First-principles data

Al$_{5}$CuRu$_{4}$(1 1 0) surface [No. 83], 9.3 Å slab by HSE06 → E$_{vac}$ − E$_{F}$ 4.38 eV
Ag$_{4}$Au$_{7}$Pd(1 $\bar{2}$ 1) surface [No. 2] by r2SCAN → E$_{vac}$ − E$_{F}$ 4.88 eV
BPd$_{2}$Sc(11$\bar{2}$2) surface [No. 180] by r2SCAN → E$_{vac}$ − E$_{F}$ 4.33 eV
BaRu2Ge2 [Fddd], (100) surface, 11.0 Å film by r2SCAN → E$_{vac}$ − E$_{F}$ 3.72 eV
CuHf$_{6}$Zn$_{5}$(0 0 1) surface [No. 71], 13.8 Å slab by HSE06 → E$_{vac}$ − E$_{F}$ 4.42 eV
SrZn11 [I41/amd], (210) surface, ending in Zn over Zn and 3 Zn by r2SCAN → E$_{vac}$ − E$_{F}$ 3.96 eV
NdTh$_{5}$(1 1 0) surface [No. 123] by r2SCAN → E$_{vac}$ − E$_{F}$ 3.27 eV
As$_{2}$CrLa(11$\bar{2}$0) surface [No. 166], 8.0 Å slab by GAM → E$_{vac}$ − E$_{F}$ 3.55 eV
Co$_{6}$LaSi$_{4}$(10$\bar{1}$0) surface [No. 187], a half-occupied layer of La termination above Co by r2SCAN → E$_{vac}$ − E$_{F}$ 2.85 eV
Ge$_{2}$O$_{12}$Y$_{5}$(1 1 $\bar{2}$) surface [No. 12] by r2SCAN → E$_{vac}$ − E$_{F}$ 6.27 eV
Pr$_{5}$Si$_{4}$(10$\bar{1}$0) surface [No. 191] by r2SCAN → E$_{vac}$ − E$_{F}$ 2.64 eV
Ca$_{5}$Pd$_{2}$(1 0 0) surface [No. 15], Ca termination above Pd by r2SCAN → E$_{vac}$ − E$_{F}$ 2.63 eV
CeInPt$_{4}$(1 1 1) surface [No. 216], a half-occupied layer of In termination above Pt by r2SCAN → E$_{vac}$ − E$_{F}$ 4.04 eV
Au$_{4}$Sc$_{5}$Zr(1 1 0) surface [No. 123], 9.4 Å slab by r2SCAN → E$_{vac}$ − E$_{F}$ 3.56 eV
MoW$_{6}$(0 0 1) surface [No. 139], 11.0 Å slab by HSE06 → E$_{vac}$ − E$_{F}$ 4.02 eV
FePTa(2 1 0) surface [No. 62], P termination above Ta by r2SCAN → E$_{vac}$ − E$_{F}$ 4.37 eV
Co2TiSi [Fm-3m], (100) surface, ending in TiSi over 2 Co by r2SCAN → E$_{vac}$ − E$_{F}$ 3.69 eV
Ba2Rh2In3 [C2/m], (20-1) surface, ending in Ba over In by r2SCAN → E$_{vac}$ − E$_{F}$ 1.73 eV
Ba5Sn3 [I4/mcm], (001) surface, ending in 2 Ba over BaSn2 by r2SCAN → E$_{vac}$ − E$_{F}$ 2.55 eV
La3Y4S8 [C2/m], (20-1) surface, ending in La2YS4 over LaY3S4 by r2SCAN → E$_{vac}$ − E$_{F}$ 2.10 eV
GaLa$_{2}$Rh$_{2}$(0 0 1) surface [No. 64], Ga termination above La by r2SCAN → E$_{vac}$ − E$_{F}$ 3.22 eV
elemental rubidium(1 1 0) surface [No. 229], Rb termination above Rb by r2SCAN → E$_{vac}$ − E$_{F}$ 2.24 eV [measured: Rb (Im-3m): work function 2.16 eV]
Y4As2TeSe [P2/m], (10-1) surface, ending in Y over AsSe by r²SCAN+rVV10 → E$_{vac}$ − E$_{F}$ 2.80 eV
Nb4SiC3 [P63/mmc], (10-12) surface by r2SCAN → E$_{vac}$ − E$_{F}$ 3.60 eV